Calculated properties

1. Zr2TiAgO (zirconium titanium silver oxide) [P4/mmm, tetragonal]: DFT-r2SCAN energy above the convex hull 103 meV/atom, cohesive energy E_c 5.50 eV atom⁻¹, DOS(E_F) 0.60 per eV per atom, γ_band 7.10 mJ/(mol K²), crystallographic density D_x 7.14 g/cm3
2. La2Zn5Pb [Cmcm]: DFT-r2SCAN energy above the convex hull 8 meV/atom, cohesive energy E_c 2.73 eV atom⁻¹, DOS(E_F) 0.46 per eV per atom, γ_band 8.64 mJ/(mol K²), crystallographic density D_x 7.68 g/cm3, heat of formation with spin-orbit effects included -0.480 eV atom⁻¹
3. Cu9In4:Pt (4 Pt_Cu per 36 Cu sites): DFT-r2SCAN excess volume relative to the pure elements -9.53 %, energy of formation ΔE_f -0.114 eV/atom, signed distance to the convex hull of competing phases (negative if stable) 0.046 eV/atom
4. CrMn2AlB4 (chromium manganese aluminum boride) [Pmmm, orthorhombic]: PBEsol+DMFT electronic heat capacity coefficient 24.328 mJ/(mol K²)
5. SrZr(PO4)2 [P-1, triclinic]: DFT-r2SCAN isochoric molar heat capacity at 50 K 35 J/(mol K), isochoric molar heat capacity at 100 K 88 J/(mol K), isochoric molar heat capacity at 200 K 157 J/(mol K), isochoric molar heat capacity at 298 K 199 J/(mol K), isochoric molar heat capacity at 600 K 260 J/(mol K), isochoric molar heat capacity at 1000 K 283 J/(mol K)
6. intermetallic FeCoIrGa [F-43m, cubic]: DFT-r2SCAN energy above the convex hull 0.0 meV/atom, cohesive energy E_c 5.20 eV atom⁻¹, DOS(E_F) 0.17 per eV per atom, γ_band 1.60 mJ/(mol K²), crystallographic density D_x 12.22 g/cm3, heat of formation with spin-orbit effects included -0.347 eV atom⁻¹
7. A15 Ti3Ir [Pm-3n]: PBEsol+DMFT at 600 K with a fixed double counting, paramagnetic DMFT-calculated electronic gap of the paramagnet 0.0 eV, ratio of the DMFT effective mass to the band mass 1.19, coefficient of the T-linear electronic heat capacity per formula unit in DMFT 18.2 mJ/(mol K²), DMFT local moment μ_loc (instantaneous) 1.633 μ_B, DMFT local moment m_loc on long timescales 0.19 μ_B; vs experimental value: band gap = 0 eV (a metal, no gap), Sommerfeld coefficient = 22.48 mJ/(mol K²) (from the heat capacity, on a polycrystal)
8. RuPtCoNi5 [P4/mmm]: PBEsol+DMFT electronic heat capacity coefficient 62.376 mJ/(mol K²)
9. Co5Ge3 (cobalt germanide) [Cmmm, orthorhombic], +2.4% biaxial strain parallel to (010), zero out-of-plane strain: PBEsol+DMFT electronic heat capacity coefficient 30.128 mJ/(mol K²)
10. intermetallic NiAu5 [Amm2, orthorhombic]: DFT-r2SCAN energy above the convex hull 88 meV/atom, cohesive energy E_c 3.54 eV atom⁻¹, DOS(E_F) 0.46 per eV per atom, γ_band 6.42 mJ/(mol K²), crystallographic density D_x 17.41 g/cm3, heat of formation with spin-orbit effects included 0.079 eV atom⁻¹
11. Ta4FeGe3 (tantalum iron germanide) [I4/mcm, tetragonal]: DFT-r2SCAN energy above the convex hull 41 meV/atom, cohesive energy E_c 6.33 eV atom⁻¹, DOS(E_F) 0.42 per eV per atom, γ_band 7.84 mJ/(mol K²), crystallographic density D_x 13.18 g/cm3, heat of formation with spin-orbit effects included -0.321 eV atom⁻¹
12. YFeGeH [P4/nmm], double counting: fixed, bands: pbesol, kelvin: 600: PBEsol+DMFT at 600 K with a fixed double counting share of the density of states projected onto magnetic ions at the poorer gap edge in dynamical mean-field theory (0 if there is no gap or a wide band sets it) 0.00 %, electronic heat capacity coefficient by DMFT 26.8 mJ/(mol K²)
13. titanium nitride (TiN) [P-6m2, hexagonal], lattice parameters set to MoN values: PBEsol+DMFT electronic heat capacity coefficient 9.108 mJ/(mol K²); vs experimental value: unstrained TiN (Fm-3m): Sommerfeld coefficient = 2.5 mJ/(mol K²) (low-temperature specific heat)
14. intermetallic Lu3CoNi2 [P4/mmm, tetragonal]: PBEsol+DMFT electronic heat capacity coefficient 15.024 mJ/(mol K²)
15. intermetallic Ti6ZnSn [P4/mmm, tetragonal], biaxially strained by -0.75% in the (001) plane: PBEsol+DMFT electronic heat capacity coefficient 26.392 mJ/(mol K²)
16. Sr2Ga2S5 (strontium gallium sulfide) [Pbca, orthorhombic]: DFT-r2SCAN isochoric molar heat capacity at 50 K 60.3 J/(mol K), isochoric molar heat capacity at 100 K 126.9 J/(mol K), isochoric molar heat capacity at 200 K 186.3 J/(mol K), isochoric molar heat capacity at 298 K 205.2 J/(mol K), isochoric molar heat capacity at 600 K 219.6 J/(mol K), isochoric molar heat capacity at 1000 K 222.3 J/(mol K)
17. Pd3Ag2As2 [C2/m]: DFT-r2SCAN energy above the convex hull 66 meV/atom, cohesive energy E_c 3.59 eV atom⁻¹, DOS(E_F) 0.31 per eV per atom, γ_band 5.11 mJ/(mol K²), crystallographic density D_x 9.57 g/cm3
18. intermetallic Ir2Co2NiAl5(110) surface [P2/m, monoclinic], 5.3 Å slab: PBEsol+DMFT electronic heat capacity coefficient 20.26 mJ/(mol K²)
19. intermetallic Ba6AgIn3 [P21/m, monoclinic]: DFT-r2SCAN energy above the convex hull 42 meV/atom, cohesive energy E_c 2.62 eV atom⁻¹, DOS(E_F) 0.65 per eV per atom, γ_band 15.3 mJ/(mol K²), crystallographic density D_x 5.27 g/cm3
20. Bi3InSe6 (bismuth indium selenide) [R3m, rhombohedral]: r²SCAN+rVV10 isochoric molar heat capacity at 50 K 125 J/(mol K), isochoric molar heat capacity at 100 K 201 J/(mol K), isochoric molar heat capacity at 200 K 235 J/(mol K), isochoric molar heat capacity at 298 K 243 J/(mol K), isochoric molar heat capacity at 600 K 248 J/(mol K), isochoric molar heat capacity at 1000 K 249 J/(mol K)
21. Pd3Cu2Sb [P2/m]: PBEsol+DMFT electronic heat capacity coefficient 4.872 mJ/(mol K²)
22. Ca2MgSn3Te6 [C2/m]: r²SCAN+rVV10 isochoric molar heat capacity at 50 K 167 J/(mol K), isochoric molar heat capacity at 100 K 248 J/(mol K), isochoric molar heat capacity at 200 K 284 J/(mol K), isochoric molar heat capacity at 298 K 293 J/(mol K), isochoric molar heat capacity at 600 K 298 J/(mol K), isochoric molar heat capacity at 1000 K 299 J/(mol K)
23. B24Co41Fe15P20 glass: DFT-r2SCAN (remark: a learned potential made the glass) vibrational entropy at 300 K 2.60 k_B per atom, zero-point energy 57.4 meV/atom
24. winstanleyite (titanium tellurite) (TiTe3O8): DFT-r2SCAN vibrational entropy at 50 K 25 J/(mol K), vibrational entropy at 100 K 74 J/(mol K), vibrational entropy at 200 K 175 J/(mol K), vibrational entropy at 298 K 258 J/(mol K), vibrational entropy at 600 K 438 J/(mol K), vibrational entropy at 1000 K 584 J/(mol K)